First-principles data

## Cd3HgTe4 in Pm-3m
PBEsol results
volume per atom: 27.0 Å3/atom

## BaIr2In5 in Immm
MACE-MPA-0 (machine-learned potential) results
volume per atom: 25.1 Å3/atom

## ZrNb2WC4 in R3m
HSE12s results
volume per atom: 11.1 Å3/atom

## Zn2TeSe in Cm, No. 8, biaxially strained by +2.4% in the (001) plane
PBEsol results
volume per atom: 30.3 Å3/atom

## TiPd2Al3 in P4/mmm, No. 123
r2SCAN results
volume per atom: 14.9 Å3/atom

## Y6In2GaP3 in C2/m, No. 12, biaxially strained by -0.5% in the (010) plane
r2SCAN results
volume per atom: 25.5 Å3/atom

## ScAlO3 perovskite
r2SCAN results
volume per atom: 9.3 Å3/atom
observed: volume = 9.30 Å³/atom (293 K, diffraction)

## Ti2Ag2NiCuZn2 in P-4m2, No. 115
HSEsol+SOC results
volume per atom: 14.1 Å3/atom